Crystal & Space group & Case & Method & Result & experiment \\
\hline
ZnTcSc2 & Fm-3m & - & PBEsol & density 6.21 g/cm³; states at Fermi level 0.79 per eV per atom & - \\
ZnHgMg & P6_3/mmc & - & r²SCAN & density 8.50 g/cm³; cohesive energy 1.33 eV/atom; states at Fermi level 0.257 per eV per atom & - \\
AuAg2Lu3O6 & C2/m & - & r²SCAN & energy above competing phases 18 meV/atom & - \\
BiYPoSe2 & P6_3mc & - & optB86b-vdW & energy of formation -1.1 eV per atom & - \\
SnSrSb2 & P4/mmm & - & r2SCAN+rVV10 & density 6.52 g/cm³; energy above competing phases 151 meV/atom; cohesive energy 3.23 eV/atom; states at Fermi level 0.52 per eV per atom & - \\
InSc3B & Pm-3m & constrained to the Sc3InN lattice & PBEsol & lowest optical phonon at the zone centre (negative if imaginary) 135.8 cm⁻¹; electron-phonon coupling constant λ 0.688; electrons' mean free path at 300 K 2.176 nm & - \\
rock-salt AgBr & - & - & PBEsol & shear modulus (Hill average) 10.60 GPa; Young's modulus (Hill average) 29.79 GPa; elastic constant C11 78.29 GPa; elastic constant C12 39.75 GPa; elastic constant C44 6.94 GPa & shear modulus 8.7 GPa (isotropic-solid value), Young's modulus 25.3 GPa, C11 56.1 GPa (300 K), C12 34.14 GPa (195 K), C44 7.2 GPa (single crystal, 293 K, ultrasonic) \\
cementite-type Pd3P & - & - & r²SCAN & density 9.92 g/cm³; energy above competing phases -54 meV/atom; cohesive energy 4.43 eV/atom; states at Fermi level 0.32 per eV per atom & density 10.275 g/cm³ (x-ray) \\